r²SCAN+rVV10 run on tetragonal YRbTe4 (P4/nbm, No. 125) finished: Rb 4p electron count per atom (filled states) = 6.0, occupied Rb 4p band center relative to the valence band maximum = -11.96 eV, Y 4d electron count per atom (filled states) = 1.9, Te 5s electron count per atom (filled states) = 1.8, occupied Te 5s band center relative to the valence band maximum = -11.49 eV, Te 5p electron count per atom (filled states) = 4.4
r²SCAN+rVV10 with HSE06 band edges run on Pmn21 Cu2CdGeS4(010) on Fm-3m PbSe(111) finished: valence-band edge of Cu2CdGeS4 above that of PbSe = -1.51 eV
DFT-r2SCAN run on PtGeSe (P21/c) finished: average volume per atom = 19.2 Å^3/atom; vs lab value: PtGeSe (Pca21): volume = 18.24 Å³/atom (diffraction)
r²SCAN+U run on orthorhombic GaMnYO5 (Pbam, No. 55), T = 300 K finished: cubic anharmonicity of the forces at classical thermal amplitudes as a percentage of the harmonic term = 13, four-phonon scattering as a percentage of all scattering of heat-carrying phonons = 3, tunnelling contribution as a percentage of thermal conductivity = 5
DFT-r2SCAN run on hexagonal CrTiAs (P-62m, No. 189) finished: net magnetic moment μ = 0.70 μ_B/atom
DFT-r2SCAN run on triclinic Ag3P2O8 (P1, No. 1) finished: dE_g/dP = 15.2 meV/GPa, theoretical bandgap volume deformation potential αV = -0.72 eV, theoretical logarithmic volume derivative of the minimum direct bandgap = -0.69 eV, log-log slope of magnetic moment versus volume = -0.28, bulk modulus −V(∂P/∂V) = 47.6 GPa
DFT-r2SCAN run on Ba2CaBiO6 (Fm-3m) finished: magnetization = 0.072 T, spin polarisation at the Fermi level = -100 %
GW (G₀W₀@r²SCAN) run on tetragonal ScBaSiF (P4/nmm, No. 129), ε_biax = +1.5% in the (100) plane finished: theoretical E_gap = 1.67 eV
DFT-r2SCAN run on Y2Au3In5 (Cmc21) finished: average volume per atom = 22.6 Å^3/atom
DFT-r2SCAN run on tetragonal Ru2ZrHf (P4/mmm, No. 123) finished: absorption cross section per particle volume (C_abs/V) for a small sphere immersed in water, 400 to 700 nm = 10 μm²/μm³, absorption cross section per particle volume (C_abs/V) for a small sphere immersed in water, 700 to 1350 nm = 4.7 μm²/μm³
DFT-r2SCAN run on tetragonal SnZn4Au3Sr2 (P-4m2, No. 115) finished: ρλ figure of merit along the worst transport axis = 52.7 ×10⁻¹⁶ Ω m²
r²SCAN+U run on Ac2MgCoO6 (Fm-3m) finished: average volume per atom = 12.0 Å^3/atom
DFT-PBE run on tetragonal Al4Zn4Ni4Ho (I4/mmm, No. 139) finished: average volume per atom = 14.2 Å^3/atom
DFT-r2SCAN run on MoNi4 on diamond(111) finished: interfacial energy = 3.23 J m-2
DFT-HSE06 run on chalcopyrite copper aluminium diselenide finished: theoretical E_gap = 2.28 eV; vs lab value: band gap = 2.67 eV (direct)
r²SCAN+rVV10 run on NaPrTe2 (R-3m) finished: bulk modulus B0 = 32 GPa